Calculated properties

When W23Si44Bi8As2 (P4/mmm, No. 123) (pH: 7) is calculated with a Pourbaix diagram (r2SCAN, with tabulated energies of ions and oxides), the driving force to decompose in water at pH 7 and 1.23 V is 7.78 eV per atom, the share of its atoms other than O and H that dissolve or leave as gas at pH 7 and 1.23 V is 84 % and the volume of the solids with oxygen that it turns into at pH 7 and 1.23 V, over its own is 0.4.